DFT results

compound & space group & system & experiment & method & remark & result \\
\hline
Se$_{2}$S & No. 4 & $\mathrm{V_{Se}}^{0}$ (site 2 of 2), S-rich environment, 48 atoms per supercell & - & DFT (LDA) & doubtful: it includes the strain energy of another functional's geometry & formation energy 1.49 eV \\
Cs$_{5}$SbO & No. 71 & - & - & hybrid DFT (HSE06) & - & computed band gap 0.95 eV \\
RbErO$_{2}$ (10$\bar{1}$1) [R$\bar{3}$m]/MgMoO$_{4}$ (110) [C2/m] & - & - & - & r²SCAN+rVV10 with HSE06 band edges & 4f levels left out & valence offset (film less substrate) 0.877 eV; conduction offset (film less substrate) 0.851 eV \\
CaCrIn$_{5}$ & No. 123 & - & - & DFT (r2SCAN) & - & interband ε2 (3 eV) 10; interband ε2 (5 eV) 5.0 \\
Ca$_{5}$NbN$_{5}$ & No. 8 & - & - & DFT (r2SCAN) & signs depend on the cell's orientation & Pockels coefficient (r33) 6.63 pm/V; Pockels coefficient (r53) 2.49 pm/V; Pockels coefficient (r13) -2.30 pm/V; Pockels coefficient (r31) 1.78 pm/V; Pockels coefficient (r51) -1.53 pm/V; Pockels coefficient (r11) 1.38 pm/V \\
Cs$_{2}$Al$_{2}$O(OH)$_{6}$ & No. 41 & - & - & DFT (r2SCAN) & - & electrons per atom (filled shells, Cs 5p) 5.9; band centre from the valence band top (filled shells, Cs 5p) -5.86 eV; electrons per atom (filled shells, Al 3p) 0.7; band centre from the valence band top (filled shells, Al 3p) -3.05 eV; electrons per atom (filled shells, O 2p) 5.2; band centre from the valence band top (filled shells, O 2p) -1.93 eV \\
cubic Cs2RbInF6 & Fm-3m, No. 225 & - & - & HSE06+BSE & - & binding energy of the lowest direct exciton 2.043 eV; energy of the lowest bright exciton 6.051 eV; refractive index at 589 nm with excitons 1.543 \\
FeGa & No. 166 & at 300 kelvin & - & DFT (r2SCAN) & - & cubic forces at classical thermal displacements percent of harmonic 18; four phonon percent of heat carrying phonons scattering 7; tunnelling percent of conductivity 18 \\
ordered Sr$_{0.5}$Ca$_{0.5}$SnTeS & No. 10 & - & - & DFT-PBEsol & - & electron effective mass 0.24 electron masses \\
UI2F & R3m & - & - & r²SCAN+rVV10 & - & nearest neighbours (U–F) 2.45 Å; nearest neighbours (U–I) 3.29 Å \\
Sc$_{3}$ZrPt$_{4}$ & No. 139 & - & - & DFT (r2SCAN) & - & mean Bader basin volume (Sc) 10.2 Å³; mean Bader basin volume (Zr) 12.9 Å³; mean Bader basin volume (Pt) 25.2 Å³ \\
CaPtSi & No. 198 & $\mathrm{Ga_{Si}}$, 1/16 substitution & - & DFT (r2SCAN) & - & lattice constant a 6.354 Å; mean distance from the doped site to its 3 nearest neighbours 2.414 Å; change in volume per atom 0.460 % \\
Ca$_{3}$PdSb$_{3}$ & No. 12 & - & - & r²SCAN+rVV10 & - & computed band gap 0.00 eV \\
Y2NiAuGa4 & Amm2 & - & - & DFT (r2SCAN) & - & resistivity times mean free path along worst axis 37.9 ×10⁻¹⁶ Ω m² \\
P63mc InN(11-20) on Fm-3m NaBr(100) & - & - & - & r²SCAN+rVV10 with HSE06 band edges & - & valence offset (film less substrate) 1.88 eV; conduction offset (film less substrate) -2.78 eV \\
Ag$_{2}$MgSnSe$_{4}$ & No. 121 & free carriers (electrons) & - & HSE06 + SOC & - & highest power factor over relaxation time (with a coefficient of at least 100 microvolt per K, 900 K) 7.2 ×10¹⁰ W/(m K² s) \\
Ba$_{2}$Mg$_{2}$MnF$_{10}$ & No. 12 & - & - & r²SCAN+U & - & elastic constant (C11) 132 GPa; elastic constant (C12) 47.5 GPa; elastic constant (C13) 55.8 GPa; elastic constant (C22) 120 GPa; elastic constant (C23) 57.5 GPa; elastic constant (C33) 85.6 GPa \\
TiNbPdZn & No. 99 & - & - & DFT (r2SCAN) & - & reflectance (450 nm) 54 %; reflectance (550 nm) 57 %; reflectance (633 nm) 63 %; reflectance (650 nm) 64 % \\
MgAl$_{2}$SiN$_{4}$ & No. 121 & at 300 kelvin & - & DFT (r2SCAN) & - & cubic forces at classical thermal displacements percent of harmonic 12; four phonon percent of heat carrying phonons scattering 2; tunnelling percent of conductivity 0.00 \\
KPbNpCl$_{6}$ & No. 163 & - & - & r²SCAN+rVV10 shifted to the HSE06 gap & - & refractive index at 589 nm (across c) 1.77; refractive index at 589 nm (along c) 1.71 \\
Pb$_{3}$P$_{2}$S$_{8}$ & No. 198 & (110) facet, outermost layer a half-occupied layer of Pb$_{2}$S$_{4}$, subsurface S, from the bulk band edges & - & r²SCAN+rVV10 & - & surface ionization energy 6.07 eV \\
Cs$_{2}$AmF$_{8}$ & No. 139 & - & - & DFT (r2SCAN) & - & sizes of spin moments (with spin-orbit coupling, Am) 2.98 μB; net spin moment (with spin-orbit coupling) 2.88 μB per formula unit \\
K$_{2}$PbO$_{2}$ & No. 2 & (010) facet & - & r²SCAN+rVV10 & - & surface energy 0.35 J/m² \\
Nb$_{3}$Te$_{2}$ & No. 139 & - & - & r²SCAN+rVV10 & - & shear modulus 32.5 GPa; Young's modulus 83.5 GPa; Poisson ratio 0.29; density 7.86 g/cm³; hydrostatic bulk modulus 51.4 GPa; universal anisotropy index 6.1 \\
In$_{3}$BN$_{2}$P$_{2}$ & No. 115 & ε$_{biax}$ = +1.5% in the (001) plane & - & hybrid DFT (HSE06) & - & lowest optical phonon at the zone centre (negative if imaginary) 78.86 cm⁻¹ \\
ordered Sn$_{2}$CdS$_{1.5}$Te$_{1.5}$ & No. 6 & - & - & hybrid DFT (HSE06) & - & computed band gap 0.24 eV \\
BaRuTeO6 & P312 & - & - & Boltzmann equation in r²SCAN & without scattering by spins & ratio of the best direction's lattice thermal conductivity to the worst's at 300 K by the Boltzmann equation in r2SCAN 1.98; lattice thermal conductivity in its worst direction at 300 K by the Boltzmann equation in r2SCAN 3.26 W/(m K); mean lattice thermal conductivity in r2SCAN at 300 K 5.38 W/(m K) \\
Rb2CsKAg4S4 & C2/m & - & - & DFT-PBEsol & - & electron effective mass 0.08 electron masses \\
ZrTi$_{2}$Sb & No. 63 & - & - & DFT (r2SCAN) & - & states at Fermi level with spin-orbit coupling 0.51 per eV per atom \\
Mn$_{3}$FeCo$_{2}$Ni$_{6}$ & No. 25 & ε$_{biax}$ = -2% in the (001) plane & - & hybrid DFT (HSE06) & - & computed band gap 0.00 eV \\
K$_{2}$TiCl$_{2}$I$_{4}$ & No. 12 & - & - & DFT (r2SCAN) & - & hole mass (harmonic mean over directions) 0.908 m_e \\
KGaO$_{2}$ & No. 122 & - & KGaO2 (Pbca): volume = 15.07 Å³/atom (diffraction) & PET-OMAD-S (machine-learned potential) & - & volume 15.0 Å³ per atom \\